Calculated properties

magnesium tetraboride (Pnma, #62) by r2SCAN => mean linear thermal expansion (100 K) 1.8 ppm/K, mean linear thermal expansion (200 K) 3.9 ppm/K, mean linear thermal expansion (300 K) 5.7 ppm/K, mean linear thermal expansion (400 K) 7.0 ppm/K, mean linear thermal expansion (500 K) 7.8 ppm/K, mean linear thermal expansion (700 K) 8.8 ppm/K
orthorhombic calcium zirconium oxide (Pnma, #62) by r2SCAN => mean linear thermal expansion (100 K) 3.6 ppm/K, mean linear thermal expansion (200 K) 6.9 ppm/K, mean linear thermal expansion (300 K) 8.4 ppm/K, mean linear thermal expansion (400 K) 9.1 ppm/K, mean linear thermal expansion (500 K) 9.5 ppm/K, mean linear thermal expansion (700 K) 9.8 ppm/K; vs measured: linear thermal expansion coefficient 10.4 10⁻⁶/K (298 to 1675 K, high-temperature X-ray diffraction)
antifluorite dirhodium phosphide by r2SCAN => mean linear thermal expansion (100 K) 3.9 ppm/K, mean linear thermal expansion (200 K) 6.7 ppm/K, mean linear thermal expansion (300 K) 7.7 ppm/K, mean linear thermal expansion (400 K) 8.1 ppm/K, mean linear thermal expansion (500 K) 8.3 ppm/K, mean linear thermal expansion (700 K) 8.5 ppm/K
CrSi2-type tantalum digermanide by r2SCAN => mean linear thermal expansion (1000 K) 10.1 ppm/K, mean linear thermal expansion (1300 K) 10.1 ppm/K
GdVO3 (Pnma, #62) by r2SCAN+U => mean linear thermal expansion (100 K) 2.8 ppm/K, mean linear thermal expansion (200 K) 5.6 ppm/K, mean linear thermal expansion (300 K) 7.1 ppm/K, mean linear thermal expansion (400 K) 7.8 ppm/K, mean linear thermal expansion (500 K) 8.2 ppm/K, mean linear thermal expansion (700 K) 8.6 ppm/K
B2 zirconium cobalt by r2SCAN => mean linear thermal expansion (1000 K) 7.8 ppm/K, mean linear thermal expansion (1300 K) 7.8 ppm/K
Mg2NF (I41/amd) by r2SCAN => mean linear thermal expansion (1000 K) 13.5 ppm/K
tantalum metal (P-421m, #113) by r2SCAN => mean linear thermal expansion (100 K) 4.1 ppm/K, mean linear thermal expansion (200 K) 5.1 ppm/K, mean linear thermal expansion (300 K) 5.3 ppm/K, mean linear thermal expansion (400 K) 5.4 ppm/K, mean linear thermal expansion (500 K) 5.5 ppm/K, mean linear thermal expansion (700 K) 5.5 ppm/K; vs measured: Ta (β, P-421m): linear thermal expansion coefficient 6 10⁻⁶/K (film)